First-principles data

Sr2GaSn3 [Cm] by r2SCAN meta-GGA -> total DOS at the Fermi energy calculated with SOC 0.36 per eV per atom
Sc5Ge2Te2 [Cmce] by r²SCAN+rVV10 -> cell volume per atom 22 A^3/atom
orthorhombic YMg<sub>2</sub>Zn [No. 63] by r2SCAN meta-GGA -> Y 4d PDOS at E<sub>F</sub> (states/eV/Y atom) 0.97, Zn 3d PDOS at E<sub>F</sub> (states/eV/Zn atom) 0.005
NaCr5S8 [Cm] by HSE06 hybrid DFT -> computed smallest direct gap 2.35 eV
ilmenite-type manganese metagermanate by r²SCAN+U -> cell volume per atom 10 A^3/atom; vs experiment: MnGeO3 (Pbca): volume 12.07 Å³/atom (diffraction)
triclinic FeSeCl<sub>7</sub> [No. 1] by r²SCAN+U+rVV10 -> B<sub>0</sub> 13 GPa
HfSbH [P-6m2] by r2SCAN meta-GGA -> ΔE<sub>f</sub> -0.6 eV atom⁻¹
CaAs [P-62m], Ge on As's site, site 4h at 1/3 2/3 0.22, in the growth that favours it most by r²SCAN+rVV10 with HSE06 band edges (remark: further charges may be stable) -> formation energy with the Fermi level at midgap 1.29 eV
tetragonal V<sub>2</sub>SbO<sub>6</sub> [No. 102] by r²SCAN+U shifted to the HSE06 gap -> refractive index for 589 nm light polarised normal to the c axis 2.25, refractive index n<sub>c</sub> at 589 nm 2.65
AuBe5-type UPt<sub>5</sub> by r2SCAN meta-GGA -> magnetic moment per atom 0.0 μB/atom
CaNi2Al5 [Immm] by r2SCAN meta-GGA -> (ρλ)_max (worst transport axis) 17.3 ×10⁻¹⁶ Ω m²
orthorhombic BaCa<sub>2</sub>Ir [No. 63] by r²SCAN+rVV10 -> EFG tensor eigenvalue V<sub>zz</sub> for Ba -3.44 ×10²¹ V/m², size of the Ba NMR quadrupolar coupling C<sub>Q</sub> 19.6 MHz, highest Ba NQR frequency 9.83 MHz, EFG tensor eigenvalue V<sub>zz</sub> for Ca 1.90 ×10²¹ V/m², asymmetry parameter of the electric field gradient at Ca 0.16
hexagonal Ba<sub>2</sub>IrO<sub>6</sub> [No. 186] by DFT (PBEsol) -> N(E) within ~0.4 eV of E<sub>F</sub> 0.579 states/eV per atom
orthorhombic K<sub>2</sub>Nd(NO<sub>3</sub>)<sub>5</sub>·2H<sub>2</sub>O [No. 43] by HSE06 hybrid DFT (remark: 4f levels left out) -> computed band gap 5.6 eV
NiAs-type PtSn, +0.75% isotropic strain within the (0001) plane by HISS -> softest optical mode frequency at q = 0 (negative if unstable) 76.84 cm-1
α-CeIr<sub>2</sub>Si<sub>2</sub> (103) surface, outermost layer Ir, subsurface Si, pattern: 2 of 2 that end so by r2SCAN meta-GGA -> site-projected magnetic moment of the outermost Ce atoms 0.97 Bohr magnetons
Sr2ScAlS5 [Cmc21], Sr 3d5/2 core level by HSE06 hybrid DFT -> core-level-to-VBM binding energy difference 130.90 eV
monoclinic Pt<sub>2</sub>InGe<sub>2</sub> [No. 12] by r2SCAN meta-GGA -> interband ε<sub>2</sub> averaged over 800–2500 nm 21
ZrTi2Se6 [C2/m] by r²SCAN+D3(BJ) -> ΔE<sub>f</sub> -1.4 eV atom⁻¹
orthorhombic SrLaCuTe<sub>3</sub> [No. 63] by r²SCAN+rVV10 -> electron effective mass m<sub>n</sub>* (density of states) 0.77 mₑ, effective density of states in the conduction band at 300 K 1.7e+19 per cm³, energy of the next conduction band above the lowest one 0.21 eV, m<sub>h</sub>* 0.97 mₑ, DOS effective mass m*<sub>DOS</sub> (holes) 1.3 mₑ, effective density of states at the valence band edge at 300 K 3.9e+19 per cm³
monoclinic Ba<sub>3</sub>YMo<sub>2</sub>O<sub>9</sub> [No. 8] by r²SCAN+U -> magnetic moment per atom 0.0 μB/atom
monoclinic C<sub>14</sub>H<sub>8</sub>ClCuN<sub>4</sub> [No. 13] by r²SCAN+rVV10 -> hull distance 221 meV atom⁻¹, atomisation energy per atom 5.41 eV atom⁻¹, ρ 1.96 g/cm3
ε-cobalt monosilicide, uniaxial [110] strain of -1.2% by PET-OMat-S (machine-learned potential) -> strain energy 1.478 meV atom⁻¹, uniaxial stress σ (positive in tension) -3.717 GPa
rhombohedral Hf<sub>3</sub>ZrS<sub>8</sub> [No. 166], p-type conduction by HSE06 + SOC -> absolute Seebeck coefficient S(T = 900 K) at doping level N = 1e+18 cm⁻³ 725 μV K⁻¹, absolute Seebeck coefficient S(T = 900 K) at doping level N = 1e+19 cm⁻³ 527 μV K⁻¹, absolute Seebeck coefficient S(T = 900 K) at doping level N = 1e+20 cm⁻³ 329 μV K⁻¹, absolute Seebeck coefficient S(T = 900 K) at doping level N = 1e+21 cm⁻³ 142 μV K⁻¹
TlAgPu2Cl8 [P2/m] by r²SCAN+rVV10 -> ΔE<sub>f</sub> -1.9 eV atom⁻¹
monoclinic MgCdHg<sub>2</sub>Se<sub>4</sub> [No. 8] by DFT-LDA -> computed band gap 0.0 eV
tetragonal TiMo<sub>8</sub> [No. 139] by r2SCAN meta-GGA -> cell volume per atom 16 A^3/atom
trigonal CaTmInCl<sub>6</sub> [No. 163] by r²SCAN+rVV10 shifted to the HSE06 gap -> refractive index in the long-wavelength limit 1.79, high-frequency dielectric constant 3.21, refractive index at 589 nm 1.84, optical anisotropy Δn in the long-wavelength limit 0.007, birefringence value (Δn) at λ = 589 nm 0.005, Abbe number 25
Nb2Mo2C3 [C2/m] by r2SCAN meta-GGA -> computed band gap 0.0 eV
orthorhombic SrInRhO<sub>4</sub> [No. 62] by r2SCAN meta-GGA -> ρ 7.07 g/cm3, decomposition energy (negative if stable) 30 meV atom⁻¹, atomisation energy per atom 4.89 eV atom⁻¹
trigonal MgRu<sub>2</sub>O<sub>6</sub> [No. 162] by r2SCAN meta-GGA -> F<sub>vib</sub>(50 K) 70 meV atom⁻¹, F<sub>vib</sub>(100 K) 69 meV atom⁻¹, F<sub>vib</sub>(200 K) 61 meV atom⁻¹, F<sub>vib</sub>(298 K) 47 meV atom⁻¹, F<sub>vib</sub>(600 K) -33 meV atom⁻¹, F<sub>vib</sub>(1000 K) -194 meV atom⁻¹
ZnB2O4 [C2/c], (110)-oriented surface, top layer O, then B by r2SCAN meta-GGA -> energy of filled surface states above the top of the valence band 0.11 eV, E<sub>CBM</sub> − E<sub>SS</sub> (lowest unoccupied surface state) 0.16 eV, tensile surface stress τ averaged over in-plane directions -0.8 N/m